P6/mmm YbSi2(10-11) on Pnma Sb2S3(100) by r²SCAN+rVV10 (remark: this method failed a lab check: work of separation) -> work of separation W_sep 0.584 J m-2
monoclinic Se3 Ta1 (space group No. 11) by r²SCAN+rVV10 -> reflectance (λ = 450 nm) 29 %, reflectance (λ = 550 nm) 35 %, reflectance (λ = 633 nm) 40 %, reflectance (λ = 650 nm) 41 %
hydrophilite (CaCl2) by HSE -> volume per atom 28.9 A^3/atom; vs experiment: volume 28.09 Å³/atom (diffraction)
Ca2Pt2Cd (space group Immm) by BEEF-vdW -> volume per atom 23.4 A^3/atom
Ge2Sb2Te2Se3 (space group P-3m1) by r²SCAN, intrinsic part, bands filled at 300 K -> σ_SH (r2SCAN) 26 ħ/e S/cm, σ_SH (r2SCAN, spin ∥ spin current) 9 ħ/e S/cm
Gd2TeS2 (space group P-3m1), at 600 K by r²SCAN+rVV10 -> frequency below which phonons contribute 50% of κ_L 50 cm⁻¹, frequency below which phonons contribute 90% of κ_L 107 cm⁻¹
monoclinic Bi1 Ga1 In2 S6 (space group No. 11), lead replacing bismuth, Δμ at the growth limit of lowest defect ΔH_f by r²SCAN+rVV10 with HSE06 band edges (remark: further charges may be stable) -> formation energy at the VBM for charge state +3 -0.42 eV, formation energy at the VBM for charge state +2 0.15 eV, formation energy at the VBM for charge state +1 0.58 eV, formation energy at the VBM for charge state 0 1.38 eV, formation energy at the VBM for charge state -1 1.64 eV
ThV2O6 (space group C2/m) by r²SCAN+U -> hole mass m_h at 14 degrees from [10−1] 1.6 mₑ, hole mass m_h at 13 degrees from [101] 3.0 mₑ, hole mass along the b-axis 4.4 mₑ
Ca2MgZn16 (space group R3m) by r²SCAN -> reflectance (λ = 450 nm) 73 %, reflectance (λ = 550 nm) 70 %, reflectance (λ = 633 nm) 68 %, reflectance (λ = 650 nm) 68 %
monoclinic F5 Mn1 V1 (space group No. 15) by r²SCAN+U -> root-mean-square displacement of Mn along one axis at 298 K 0.096 Å, root-mean-square displacement of V along one axis at 298 K 0.079 Å, root-mean-square displacement of F along one axis at 298 K 0.138 Å
monoclinic Cu2 Ni3 Pt2 (space group No. 12) by r²SCAN -> G-modulus 72.3 GPa, Young's modulus E 194 GPa, negative ratio of transverse to axial strain 0.34, mass per unit volume 13.4 g/cc, bulk modulus (K) 200 GPa, universal anisotropy factor A_U 1.2
trigonal Cs1 Fe1 H6 In1 (space group No. 149) by HSE -> theoretical bandgap energy 2.99 eV
F-43m BeS(110) on I4/mmm Ba2PbO4(110), fit 2 by r²SCAN+rVV10 with HSE06 band edges -> valence band offset ΔE_v (positive if lower in Ba2PbO4) 0.757 eV, conduction band offset ΔE_c (positive if lower in Ba2PbO4) 2.43 eV
tetragonal As1 La1 O1 Se2 (space group No. 129) by r²SCAN+rVV10 shifted to the HSE06 gap -> index of refraction at 589 nm for light polarized perpendicular to the c-axis 1.15, index of refraction along c at a wavelength of 589 nm 3.06
monoclinic Ge7 Si3 Sn2 (space group No. 8) by MS-PBEl -> theoretical energy gap between occupied and unoccupied states 0.000 eV
tetragonal ordered Hf0.5Zr0.5Au2 (space group No. 123) by r²SCAN -> Hf 5d projected DOS at the Fermi level (states/eV per Hf atom) 0.89, Zr 4d projected DOS at the Fermi level (states/eV per Zr atom) 0.80, Au 5d projected DOS at the Fermi level (states/eV per Au atom) 0.073
monoclinic Cu2SiS3 (space group Cc), Si on S's site, site 4a at 0.39 0.08 0.14, in the growth that favours it most by r²SCAN with HSE06 band edges (remark: further charges may be stable) -> formation energy at the VBM for charge state -2 4.44 eV
P63/mmc BN(0001) on P63/m Si3N4(10-10) by r²SCAN+rVV10 with HSE06 band edges -> valence band offset ΔE_v (positive if lower in Si3N4) -0.60 eV, conduction band offset ΔE_c (positive if lower in Si3N4) -0.88 eV
tetragonal C2 W1 Y2 (space group No. 136) by r²SCAN -> avg. Bader charge (Y) 1.57 e, avg. Bader charge (W) 0.72 e, avg. Bader charge (C) -1.93 e
Ga2O3(100) [C2/m] grown on NiO(100) [Fm-3m] by r²SCAN+rVV10 -> work of separation W_sep 2.15 J m-2, shortest interatomic distance across the interface 2.02 Å, interface dipole (ID) 0.449 eV
Si, sodium hopping between interstitial positions, diamond-cubic, +1 charge state by HSE -> energy barrier for migration in three dimensions 1.18 eV
hexagonal Sb1 Zr2 (space group No. 189) by r²SCAN -> DOS at E_F with SOC 0.95 per eV per atom
cubic I1 Li1 (space group No. 225) by r²SCAN -> G-modulus 14 GPa, Young's modulus E 34 GPa; vs experiment: shear modulus 10.89 GPa (rock salt, single crystal, 295 K, Hill average of single-crystal constants, ultrasonic pulse), Young's modulus 27.45 GPa (NaCl structure, polycrystal, 298 K, Voigt-Reuss-Hill average of single-crystal constants, from single-crystal elastic constants)
CdS (space group P63mc) by r²SCAN+rVV10 -> Cd–S nearest-neighbor distance 2.53 Å